First-principles data

According to DFT (PBE), NaCr2S4 (C2/m) has a cell volume per atom of 19.3 Å3/atom. According to r2SCAN meta-GGA, Hf3Ni4Be2Si2 (Immm) has a cell volume per atom of 13.2 Å3/atom. According to r²SCAN+U, MgMn3Fe8O16 (P-4m2) has a cell volume per atom of 11.0 Å3/atom. At the r2SCAN meta-GGA level, ZnPtF6 (R-3) shows a cell volume per atom of 12.3 Å3/atom. Experimentally, it has a volume of 12.37 Å³/atom (diffraction). At the r2SCAN meta-GGA level, Ru2GeSi (P4/mmm) shows a cell volume per atom of 13.0 Å3/atom. At the r2SCAN meta-GGA level, fergusonite lutetium tantalate (C2/c) shows a cell volume per atom of 11.9 Å3/atom. When LuTaO4 (P2/c) is measured, the volume is 11.92 Å³/atom (diffraction). At the r2SCAN meta-GGA level, Ni3ZnC (Pm-3m) shows a cell volume per atom of 10.4 Å3/atom. According to Tersoff (force field), zincite (zinc oxide) (+1% [0001] uniaxial strain) has a cell volume per atom of 11.8 Å3/atom. In experiments on unstrained ZnO (P63mc), the volume is 11.90 Å³/atom (298 K, diffraction). According to r²SCAN+rVV10, La3TlO (Pm-3m) has a cell volume per atom of 25.9 Å3/atom. According to r2SCAN meta-GGA, L12 scandium trialuminide (+2.4% (111) biaxial strain) has a cell volume per atom of 17.7 Å3/atom. According to PET-OMAD-S (machine-learned potential), CsCl-type CsAu (Pm-3m) (+1% uniaxial strain along [110]) has a cell volume per atom of 36.1 Å3/atom. Experiment gives unstrained CsAu (Pm-3m) a volume of 38.60 Å³/atom (293 K, diffraction). According to PBE+D3, SrGaSnH (P3m1) (+1.5% [0001] uniaxial strain) has a cell volume per atom of 22.4 Å3/atom. When unstrained SrGaSnH (P3m1) is measured, the volume is 22.59 Å³/atom (diffraction). At the MEAM (force field) level, rock-salt TiN (Fm-3m) shows a cell volume per atom of 9.6 Å3/atom. When it is measured, the volume is 9.51 Å³/atom (diffraction). At the r2SCAN meta-GGA level, Na3BO3 (sodium orthoborate) (P2_1/c) shows a cell volume per atom of 11.9 Å3/atom. Experiment gives it a volume of 12.18 Å³/atom (diffraction). At the DFT-LDA level, GaAlAs2 (R-3m) shows a cell volume per atom of 18.1 Å3/atom. According to BEEF-vdW, CsLa2Te3 (P-3m1) has a cell volume per atom of 41.2 Å3/atom. At the r²SCAN+rVV10 level, ScZr2Po4Te2 (P2/m) shows a cell volume per atom of 32.2 Å3/atom. At the PET-MAD-S 1.6+D3(BJ) (machine-learned potential) level, Na3As-type lithium phosphide shows a cell volume per atom of 14.2 Å3/atom. Measurements on it find a volume of 14.63 Å³/atom (167 K, diffraction). According to WC, RbO3Cl (R3m) has a cell volume per atom of 16.8 Å3/atom. In experiments on RbO3Cl (R3m), the volume is 17.51 Å³/atom (diffraction). At the r2SCAN meta-GGA level, Rb2MgSiO4 (I-4) shows a cell volume per atom of 15.8 Å3/atom. According to DFT (PBEsol), rock-salt rubidium chloride (Fm-3m) has a cell volume per atom of 35.0 Å3/atom. Experiment gives it a volume of 35.63 Å³/atom (diffraction). According to HSE06+D3, K2TcCl6 (potassium hexachlorotechnetate) (Fm-3m) has a cell volume per atom of 25.1 Å3/atom. At the DFT (PBE) level, AlN (aluminum nitride) (F-43m) shows a cell volume per atom of 10.7 Å3/atom. Experiment gives AlN (P63mc) a volume of 10.43 Å³/atom (diffraction). According to optB88-vdW, La4PTe3 (Pm-3m) has a cell volume per atom of 32.9 Å3/atom.